According to r²SCAN+rVV10 with HSE06 band edges, the point defect F_S in Ag2SnSeS2 (Cmc21) (under the most favorable growth conditions for the defect) has a defect formation energy E^f for a mid-gap Fermi level of 0.88 eV.
At the HSE06 level, K2SiN2 (Ibam) shows a calculated Eg of 3.23 eV.
According to r²SCAN+rVV10, Ca2Sn3O8 (C2/m) has a heat of formation of -2.40 eV atom⁻¹.
According to r2SCAN, B-type Ho2O3 has an average volume per atom of 13.4 Å^3/atom. Measurements on Ho2O3 (Ia-3) find a volume of 14.80 Å³/atom (diffraction).